Calculated properties

- hcp Cd in P63/mmc: r2SCAN+rVV10, Reuss's bound, as under hydrostatic pressure bulk modulus 46 GPa [lab value: bulk modulus = 42 GPa (powder, high-pressure X-ray diffraction to 174 GPa)]
- orthorhombic Fe$_{4}$O$_{5}$ in Cmcm, orthorhombic: r2SCAN+U bulk modulus 189 GPa [lab value: bulk modulus = 188 GPa (high-pressure Fe4O5, powder, 300 K, synchrotron XRD in diamond-anvil cell)]
- tetragonal YIrCoSi$_{2}$ in I$\bar{4}$m2, tetragonal: HSE06 bulk modulus 174 GPa
- orthorhombic ordered Na$_{2}$AgBr$_{2.5}$Cl$_{0.5}$ in Cmmm, orthorhombic: PBEsol bulk modulus 28 GPa